Calculated properties

tetragonal BaCa2Mg (space group P4mm)
functional: HSE06
N(E) within ~0.4 eV of EF: 0.900 states/eV per atom
arithmetic mean of the Voigt and Reuss shear moduli: 7.23 GPa
Young's modulus (Voigt–Reuss–Hill average): 18.85 GPa
c11: 22.61 GPa
c12: 10.75 GPa
c13: 14.77 GPa

spinel cadmium indium oxide (space group Fd-3m), +2% equibiaxial strain in (110)
functional: r2SCAN
volume: 14.2 Å3/atom
measured: unstrained CdIn2O4 (Fd-3m): volume = 13.75 Å³/atom (diffraction)

triclinic MnAl2SeS3 (space group P1)
functional: r2SCAN
hole effective mass at 24° from [01−1]: 2.5 m_0
m* of holes at 2° from the a-axis: 4.1 m_0
effective hole mass at 10 degrees from the direction perpendicular to the a–c plane: 6.7 m_0

orthorhombic Cu2ZnGeSe2S2 (space group Fmm2)
functional: r2SCAN+SOC
remark: The undoped crystal's own electrons and holes change the coefficient by 10 μV/K or more up to 10¹⁸ per cm³ at 600 K and up to 10¹⁹ at 900 K, and the second set's often at heavier doping and lower temperature too. Those values, of which some even have their sign reversed, hang on the gap, and on giving electrons and holes the same relaxation time. r2SCAN usually makes a gap too narrow. HSE06 gives these bands a gap of 1.13 eV
intrinsic c-axis thermopower at 300 K: -485 μV/K
intrinsic c-axis thermopower at 600 K: -242 μV/K
intrinsic c-axis thermopower at 900 K: -145 μV/K

zircon-type HfSiO4(100) on top of tetragonal AgInS2(101)
functional: r2SCAN+rVV10 with HSE06 band edges
valence band offset (HfSiO4 relative to AgInS2): -3.20 eV
conduction band offset (HfSiO4 relative to AgInS2): 2.63 eV

MgCd2BeSe4 (space group Pm)
functional: PBEsol
remark: doubtful
one-third of the trace of the high-frequency dielectric tensor: 6.434
direction-averaged n(0): 2.537

cubic gallium monophosphide
functional: r2SCAN
Fröhlich binding energy for holes: 10 meV
Fröhlich polaron binding energy Ep (electron): 9 meV

trigonal Mg2In2Te5 (space group P-3m1)
functional: HSE06
calculated minimum direct band gap: 1.15 eV
calculated SOC-corrected band gap: 0.88 eV
calculated smallest same-k valence-to-conduction gap with SOC: 0.88 eV

triclinic SrWF6 (space group P-1)
functional: GW (G₀W₀@r2SCAN)
calculated energy gap: 4.29 eV

orthorhombic BaIn2 (space group Imma), (0 1 1) facet, top layer Ba, then In
functional: r2SCAN
work function: 2.70 eV

GdRh3B2 (space group P6/mmm)
functional: r2SCAN
remark: metallic, and in good metals electrons carry most of the heat
Wiedemann–Franz estimate of the electron thermal conductivity in PBEsol at 300 K: 22 W/m·K
B/G: 3.17
speed of longitudinal sound waves: 5.49 km s⁻¹
shear wave velocity: 2.59 km s⁻¹
mean sound velocity vm: 2.91 km s⁻¹
Debye temperature: 367 K
minimum lattice contribution to the thermal conductivity: 1.1 W/m·K

monoclinic MoO2(100)/layered LiNbO2(0001) junction
functional: r2SCAN+rVV10
shortest interatomic distance across the interface: 2.01 Å
interface dipole barrier: 2.69 eV

monolayer GeSe on HfN(100)
functional: r2SCAN+rVV10 with HSE06 band edges
remark: the sheet didn't stay whole; this method failed a lab check: a barrier's change between two contacts, against spectra
n-SBH: 0.414 eV
p-SBH: 1.456 eV

tetragonal Sr4GaAs4 (space group P4_2/nmc)
functional: r2SCAN+rVV10
remark: metallic, and in good metals electrons carry most of the heat
B/G: 1.96
speed of longitudinal sound waves: 4.14 km s⁻¹
shear wave velocity: 2.28 km s⁻¹
mean sound velocity vm: 2.54 km s⁻¹
Debye temperature: 246 K
minimum lattice contribution to the thermal conductivity: 0.51 W/m·K

BaCa3Ni2 (space group C2/m)
functional: r2SCAN+rVV10
maximum ρλ over the transport axes: 39.5 ×10⁻¹⁶ Ω m²
transport spin polarisation: 2 %

orthorhombic zirconium(IV) molybdate (space group Pmn2_1)
functional: r2SCAN
energy above the convex hull: 8 meV atom⁻¹
crystal binding energy relative to isolated atoms: 6.13 eV per atom
mass per unit volume: 3.42 g/cm3
measured: ZrMo2O8 (monoclinic, C2/c): density = 4.771 g/cm³ (powder, X-ray density, X-ray diffraction)